r2SCAN+rVV10 run on Cu6B3CN4 [P3m1] finished: cell volume per atom = 8.7 Å³ per atom
r2SCAN+rVV10 run on HfCuBi [Pmma] finished: cell volume per atom = 22.4 Å³ per atom
SevenNet-0 (machine-learned potential) run on CaN6 [Fddd], -2.4% biaxial strain in the (100) plane finished: cell volume per atom = 13.3 Å³ per atom
r2SCAN+rVV10 run on NbSe3 [P21/m] finished: cell volume per atom = 21.8 Å³ per atom; vs experimental value: volume 21.39 Å³/atom (diffraction)
r2SCAN+rVV10 run on NbI5 [P-1] finished: cell volume per atom = 38.5 Å³ per atom; vs experimental value: volume 37.95 Å³/atom (diffraction)
DFT-r2SCAN run on D019 Fe3Sn finished: cell volume per atom = 14.2 Å³ per atom; vs experimental value: volume 13.98 Å³/atom (diffraction)
DFT-r2SCAN run on Zr6NiAl2 [P-62m] finished: cell volume per atom = 20.3 Å³ per atom
HSEsol run on AuCu2SbS4 [I-42m], -1% uniaxial strain along [001] finished: cell volume per atom = 20.1 Å³ per atom
r2SCAN+rVV10 run on CaTlSCl [R3m] finished: cell volume per atom = 27.5 Å³ per atom
r2SCAN+rVV10 run on Y2NiZnC [P4/mmm] finished: cell volume per atom = 18.0 Å³ per atom
HISS run on Ga3InNAs3 [Pmm2] finished: cell volume per atom = 20.2 Å³ per atom
DFT-PBEsol run on CaNiSnGe2 [I4mm] finished: cell volume per atom = 19.7 Å³ per atom
DFT-r2SCAN run on Pu2Cl2F3 [C2/m] finished: cell volume per atom = 18.4 Å³ per atom
DFT-r2SCAN run on Dy2Ru3Ga9 [Cmcm] finished: cell volume per atom = 16.5 Å³ per atom
r2SCAN-L run on TiPdGe [P-62m], +2.4% biaxial strain in the (0001) plane finished: cell volume per atom = 16.0 Å³ per atom; vs experimental value: unstrained TiPdGe (P-62m): volume 15.52 Å³/atom (293 K, diffraction)
DFT-r2SCAN run on Pb2SeTe [Pmm2] finished: cell volume per atom = 32.8 Å³ per atom
r2SCAN+rVV10 run on NiV2Te5 [Cmcm] finished: cell volume per atom = 25.3 Å³ per atom
r2SCAN+U run on CeZnB5O10 [P21/c] finished: cell volume per atom = 9.3 Å³ per atom; vs experimental value: volume 9.29 Å³/atom (diffraction)
r2SCANh run on Cs3IO5 [Cmcm] finished: cell volume per atom = 22.0 Å³ per atom
r2SCAN+rVV10 run on Rb2In6As4Se [Fmm2] finished: cell volume per atom = 30.2 Å³ per atom
r2SCAN+rVV10 run on Rb2LaNdS4 [P2/m] finished: cell volume per atom = 29.7 Å³ per atom
DFT-r2SCAN run on titanite-type CaSi2O5 [C2/c] finished: cell volume per atom = 10.0 Å³ per atom; vs experimental value: volume 10.00 Å³/atom (diffraction)
r2SCAN+U run on CaFeTeO6 [P-31c] finished: cell volume per atom = 12.7 Å³ per atom
r2SCANh run on C-type Nd2O3 finished: cell volume per atom = 17.2 Å³ per atom; vs experimental value: volume 16.97 Å³/atom (diffraction)
DFT-r2SCAN run on Mg5Cu2Ga5 [C2/m] finished: cell volume per atom = 17.6 Å³ per atom
MACE-MPA-0 (machine-learned potential) run on RuCu8 [C2/m] finished: cell volume per atom = 12.3 Å³ per atom
r2SCAN+U run on AgCuCo2F8 [Cmmm] finished: cell volume per atom = 12.3 Å³ per atom
SevenNet-0 (machine-learned potential) run on CoPt5Ni4 [P4/mmm] finished: cell volume per atom = 13.4 Å³ per atom
DFT-PBEsol run on Ta3WCo2 [Fmm2], +1.5% biaxial strain in the (001) plane finished: cell volume per atom = 14.9 Å³ per atom
DFT-r2SCAN run on CoInUS3 [Cmcm] finished: cell volume per atom = 23.6 Å³ per atom
DFT-HSE06 run on SrMg2(PO4)2 [P-3] finished: cell volume per atom = 14.4 Å³ per atom
DFT-PBEsol run on Sn2TaNbO7 [Cm], +1% uniaxial strain along [001] finished: cell volume per atom = 13.9 Å³ per atom